{"formula": "Rh(111) (Fm3̄m)/ScAlO₃(100) (Pnma) junction", "xc": "r2SCAN+rVV10", "shortest distance across [Å]": 2.08, "interface dipole [eV]": 0.93}
{"formula": "MgHfNbC", "sg": "P2/m, no. 10", "xc": "PBEsol", "density of states within about 0.2 eV of the Fermi level [states/eV per atom]": 0.669, "shear modulus (Hill average) [GPa]": 54.76, "Young's modulus (Hill average) [GPa]": 141.0, "Poisson's ratio (Hill average)": 0.288, "longitudinal speed of sound in a polycrystal [km/s]": 4.887, "transverse speed of sound in a polycrystal [km/s]": 2.668}
{"formula": "La₂OCl₃", "sg": "C2/m, no. 12", "xc": "r2SCAN+rVV10", "electron density of states mass [m_e]": 8.9, "effective density of conduction states at 300 K [per cm³]": 6.7e+20, "distance to the next conduction band [eV]": 0.01, "hole mass [m_e]": 24, "hole density of states mass [m_e]": 12, "effective density of valence states at 300 K [per cm³]": 1.1e+21}
{"formula": "MgSc₂Se₄", "sg": "I4̄2d, no. 122", "xc": "r2SCAN shifted to the HSE06 gap", "refractive index at long wavelengths": 2.72, "electronic permittivity": 7.42, "refractive index at 589 nm": 3.13, "birefringence at long wavelengths": 0.066, "birefringence at 589 nm": 0.184, "onset of direct absorption at 1 per μm [eV]": 2.17}
{"formula": "HgTl₂Te", "sg": "R3̄m, no. 166", "xc": "r2SCAN+rVV10", "nearest neighbours (Hg–Tl) [Å]": 3.22, "nearest neighbours (Tl–Te) [Å]": 3.28}
{"formula": "C₁₀H₇ClN₄O₇", "sg": "P1̄, no. 2", "xc": "r2SCAN+rVV10", "energy above hull [meV/atom]": 430, "cohesive energy [eV/atom]": 4.91, "density [g/cm³]": 1.80}
{"formula": "LaCoB₃O₇", "sg": "Cmme, no. 67", "xc": "r2SCAN+U", "Neel temperature [K]": 13, "mean field temperature [K]": 18, "Curie Weiss temperature [K]": -20, "magnon bandwidth [meV]": 3.3, "fastest magnon speed [km/s]": 2.3, "slowest magnon speed [km/s]": 0.72}
{"formula": "Co7Ni5", "sg": "Pmm2", "xc": "r²SCAN", "net magnetic moment [μB/atom]": 1.36}
{"formula": "ordered Mg₀.₂Hg₀.₈Se", "sg": "I4̄m2, no. 119", "case": "conduction electrons", "xc": "HSE06+SOC", "Seebeck coefficient at 600 K (doping 1e+18 per cm³) [μV/K]": -206, "Seebeck coefficient at 600 K (doping 1e+19 per cm³) [μV/K]": -87}
{"formula": "Fe₂Pd₃Pt₃", "sg": "Pmmm, no. 47", "xc": "r²SCAN", "log moment slope with log volume": 0.22, "hydrostatic bulk modulus [GPa]": 217}
{"formula": "ZrGeO₄", "sg": "I4₁/amd, no. 141", "xc": "r²SCAN", "remark": "without LO-TO splitting", "highest zone-center phonon frequency [cm-1]": 909, "observed": "ZrGeO4 (I41/a): highest zone-centre phonon = 802 cm⁻¹ (powder, Raman spectroscopy)"}
{"formula": "Hf2Al4C5", "sg": "R-3m", "xc": "r²SCAN", "elastic constant (C11) [GPa]": 406, "elastic constant (C12) [GPa]": 126, "elastic constant (C13) [GPa]": 79.1, "elastic constant (C33) [GPa]": 406, "elastic constant (C44) [GPa]": 136, "elastic constant (C14) [GPa]": 9.2}
{"formula": "SrNi₂Ga₃", "sg": "Cmcm, no. 63", "xc": "r²SCAN", "computed band gap [eV]": 0.00}
{"formula": "La–Si–O–N glass (22.8 at.% La, 18.6 at.% Si, 32.8 at.% O and 25.8 at.% N)", "xc": "r²SCAN", "remark": "a learned potential made the glass", "static dielectric constant": 20.2}
{"formula": "Cr₂Pd₂AgAu₃", "sg": "Fmmm, no. 69", "xc": "r2SCAN+rVV10", "volume [Å³/atom]": 15.9}
{"formula": "RhPtSb₂", "sg": "P3̄m1, no. 164", "xc": "PBEsol+SOC", "superconducting temperature at other mu star (0.10) [K]": 3.0, "superconducting temperature at other mu star (0.16) [K]": 1.5}
{"formula": "Mg2PaN3", "sg": "C2/m", "xc": "r²SCAN", "net magnetic moment [μB/atom]": 0.00}
{"formula": "B2 RuAl", "sg": "Pm-3m", "case": "-1.5% biaxial strain in the (110) plane", "xc": "LDA", "remark": "without LO-TO splitting", "highest zone-center phonon frequency [cm-1]": 359}
{"formula": "ZrNb2C2", "sg": "R-3m", "xc": "a learned potential, harmonic, on a structure that the potential relaxed and DFT didn't", "lowest optical phonon at Γ (negative if imaginary) by a learned potential [cm⁻¹]": 123, "highest phonon at Γ without the LO shift by a learned potential [cm⁻¹]": 613, "lowest phonon among the waves that double the cell (negative if imaginary) by a learned potential [cm⁻¹]": 59, "most imaginary phonon (negative, or 0 if there is none) by a learned potential [cm⁻¹]": 0, "top of the phonon spectrum by a learned potential [cm⁻¹]": 651, "mean phonon frequency by a learned potential [cm⁻¹]": 362}
{"formula": "LaAu₁₁Al", "sg": "C2/m, no. 12", "xc": "r²SCAN", "unscreened plasma energy of free electrons [eV]": 4.41, "least unscreened plasma energy over polarisations [eV]": 3.71, "plasmonic quality −ε1/ε2 at 633 nm": 0.70, "sunlight absorbed by an opaque piece [%]": 32, "daylight through a 10 nm film [%]": 31, "width of hyperbolic range [eV]": 0.00}
{"formula": "Ni₁₂Ga₃Sn", "sg": "P4/mmm, no. 123", "xc": "r²SCAN", "net spin moment (with spin-orbit coupling) [μB per formula unit]": 3.02}
{"formula": "BaGeOF₄", "sg": "Pbcm, no. 57", "xc": "HSE06", "computed band gap [eV]": 6.28}
{"formula": "LaNiSb", "sg": "P63/mmc", "xc": "r²SCAN", "shear modulus [GPa]": 34, "Young's modulus [GPa]": 91}
{"formula": "CsK₂PdF₅", "sg": "P4/mbm, no. 127", "case": "valence-band holes", "xc": "HSE06+SOC", "remark": "The holes are so heavy that they may hop rather than move in bands, which the calculation assumes", "Seebeck coefficient at 900 K (doping 1e+18 per cm³) [μV/K]": 862, "Seebeck coefficient at 900 K (doping 1e+19 per cm³) [μV/K]": 664, "Seebeck coefficient at 900 K (doping 1e+20 per cm³) [μV/K]": 466, "Seebeck coefficient at 900 K (doping 1e+21 per cm³) [μV/K]": 266}